Calculated properties

In experiments on CoO (Fm-3m), the standard entropy is 52.97 J/(mol K) (298.15 K) and the heat capacity is 55.31 J/(mol K) (298 K). harmonic phonons (r2SCAN+U, with PBEsol+U's Born charges) gives rocksalt cobalt monoxide (CoO) a ratio of the lowest phonon gap's upper edge to its lower (1 if there is no gap) by r2SCAN+U of 1, a zero-point energy by r2SCAN+U of 55.0 meV per atom, a vibrational entropy at 298 K by r2SCAN+U of 41.4 J/(mol K) and a harmonic heat capacity at 298 K by r2SCAN+U of 41.6 J/(mol K).
DFT-r2SCAN gives U5Ge4 (P6_3/mcm) an energy above hull of 0.0 meV/atom, a cohesive energy of 5.14 eV/atom, a states at Fermi level of 0.85 per eV per atom, an unenhanced Sommerfeld coefficient of 18.00 mJ/(mol K²), a density of 11.81 g/cm³ and a formation energy with spin-orbit coupling of -0.386 eV/atom.
DFT-PBEsol predicts that antifluorite dicalcium stannide (Ca2Sn) has a lowest optical phonon at the zone centre (negative if imaginary) of 146.7 cm⁻¹, a mean linear thermal expansion coefficient at 300 K of 14.14 10⁻⁶/K, a mean Grüneisen parameter at 300 K of 1.218, a heat capacity at constant pressure at 300 K of 73.35 J/(mol K) and an entropy at 298.15 K of 116.82 J/(mol K).
DFT-r2SCAN predicts that AlInAg2La4 (R-3m) has an energy above hull of 38 meV/atom, a cohesive energy of 3.81 eV/atom, a states at Fermi level of 0.84 per eV per atom, an unenhanced Sommerfeld coefficient of 15.84 mJ/(mol K²) and a density of 6.53 g/cm³.
DFT-r2SCAN gives Au5Sn (Sn → Zn substitution at 2 of 4 Sn sites) a volume change on forming from the elements of -2.23 %, a heat of formation of -0.0496 eV/atom and an energy above competing phases of 0.033 eV/atom.
Experiment gives BeTe (F-43m) a linear thermal expansion coefficient of 7.66 10⁻⁶/K (300 K, handbook value). PET-OMAD-S (machine-learned potential) gives beryllium telluride (BeTe) (P4_2/mnm) a lowest optical phonon at the zone centre (negative if imaginary) of 27.58 cm⁻¹, a mean linear thermal expansion coefficient at 300 K of 5.311 10⁻⁶/K, a mean Grüneisen parameter at 300 K of 0.567, a heat capacity at constant pressure at 300 K of 41.58 J/(mol K) and an entropy at 298.15 K of 54.60 J/(mol K).
In experiments on Ge (Fd-3m), the standard entropy is 31.09 J/(mol K) (298.15 K, evaluated compilation). DFT-r2SCAN predicts that germanium (Ge) (P4_32_12) has a vibrational entropy (50 K) of 3.5 J/(mol K), a vibrational entropy (100 K) of 11.0 J/(mol K), a vibrational entropy (200 K) of 24.0 J/(mol K), a vibrational entropy (298 K) of 33.0 J/(mol K), a vibrational entropy (600 K) of 49.8 J/(mol K) and a vibrational entropy (1000 K) of 62.4 J/(mol K).
DFT-r2SCAN predicts that Bi2Ni2HfMg (I-42d) has an isochoric heat capacity (50 K) of 48.6 J/(mol K), an isochoric heat capacity (100 K) of 101.4 J/(mol K), an isochoric heat capacity (200 K) of 134.4 J/(mol K), an isochoric heat capacity (298 K) of 142.2 J/(mol K), an isochoric heat capacity (600 K) of 147.6 J/(mol K) and an isochoric heat capacity (1000 K) of 148.8 J/(mol K).